Experimental results

composition & method & cell volume [Å³] \\
\hline
Li3Sb (Fm-3m, 16 atoms per cell) & experiment & 284.4 \\
UIr3 (Pm-3m, Z = 1, diffraction) & experiment & 65.79 \\
AmSb (rocksalt, Fm-3m, 8 atoms per cell, as cast) & experiment & 243.3 \\
SrV3O7 (Pmmn, 22 atoms per cell, 275 K, diffraction) & experiment & 296.1 \\
Mn3O4 (I41/amd, Z = 4, diffraction) & experiment & 312.4 \\
PbWO4 (scheelite, I41/a, Z = 4, single crystal, X-ray diffraction) & experiment & 366.6 \\
BeO (alpha, P63mc, 4 atoms per cell, 298 K) & experiment & 27.59 \\
LiCaNiF6 (P-31c, 18 atoms per cell, Guinier-de Wolff X-ray powder diffraction) & experiment & 216.1 \\